Experiment gives unstrained MgSe (rock salt, Fm-3m) an electronic permittivity of 5.9 and a refractive index of 2.44 (at 589 nm). With PBEsol, we obtain for rock-salt MgSe (Fm-3m) (+3.6% shear strain between [110] and [001]) a frequency of the lowest Γ-point optical mode (negative values denote imaginary frequencies) of 188.7 cm-1, a ⟨ε∞⟩ of 6.720 and a n_avg (long-wavelength limit, mean over directions) of 2.592. Calculations on Mg2HfTiO6 (R3) with r2SCAN+rVV10 yield a calculated density of 5.77 g/cc, a ΔE vs. competing phases of 45 meV atom⁻¹ and a cohesive energy of the solid of 6.60 eV atom⁻¹. In experiments on RbScS2 (R-3m), the volume is 23.98 Å³/atom (293 K, diffraction). With PET-OMAD-S (machine-learned potential), we obtain for the rubidium scandium sulfide RbScS2 (#166) an average volume per atom of 23 Å^3/atom. Calculations on the CuPt-ordered In0.5Ga0.5Sb (11-20) surface (#160) (d_slab = 8.9 Å) with PBEsol yield an E_vac − E_CBM of 3.8 eV. With vdW-DF-C09, we obtain for the strontium aluminum silicide SrAl2Si2 (#164) a calculated VBM–CBM gap of 0.0 eV. With PBEsol, we obtain for the lanthanum aluminum germanide LaAl2Ge2 (#164) (uniaxially strained by -2% along [0001]) an electrical resistivity at 300 K of 21 μΩ-cm. With r2SCAN+rVV10, we obtain for CsSnBr3 (Pbam) a formation enthalpy of -1.3 eV atom⁻¹. Measurements on VOCl (Pmmn) find a formation enthalpy of -609 kJ/mol, or -2.1 eV/atom (orthorhombic). Calculations on VOCl (Pmmn) with r2SCAN+U yield a formation enthalpy of -2.1 eV atom⁻¹. With PBEsol with the coupling to phonons, we obtain for Li3Cu2Be (C2/m) an electronic specific heat coefficient γ of 6.82 mJ/(mol K²). Calculations on a two-dimensional crystal of As with PBEsol (remark: doubtful: the gap is so narrow that the bands may be crossed or inverted) yield a calculated minimum direct energy gap of 0.143 eV. With LDA, we obtain for the copper palladium rhodium nitride Cu6PdRhN2 (#123) (superlattice with a 2 + 2 repeat) (remark: doubtful) a density of states within about 0.4 eV of the Fermi energy of 0.401 states/eV per atom. With r2SCAN+U, we obtain for Co2HCl3 (#182) an average volume per atom of 28 Å^3/atom.